r2SCAN+rVV10 run on amorphous Ta40Al31Hf29 oxide (remark: a learned potential made the glass; this method failed its lab check; its conductivities tend to be low) finished: Allen-Feldman thermal conductivity (600 K) = 0.898 W/(m K)
PET-OMat-S (machine-learned potential) run on Sb (I4/mmm, No. 139) (remark: doubtful: it relaxed to a cell whose proportions differ from the given one's by over 8%) finished: volume = 28 Å³ per atom [experiment: Sb (R-3m): volume = 30.20 Å³/atom (diffraction)]
r2SCAN+rVV10 run on potassium magnesium bromide K2Mg3Br8 (C2/m, No. 12) finished: energy above hull = 32 meV/atom, cohesive energy = 3.25 eV/atom, density = 3.28 g/cm³
r2SCAN+rVV10 run on thallium mercury chloride TlHg3Cl7 (C2/m, No. 12) finished: calculated band gap = 2.5 eV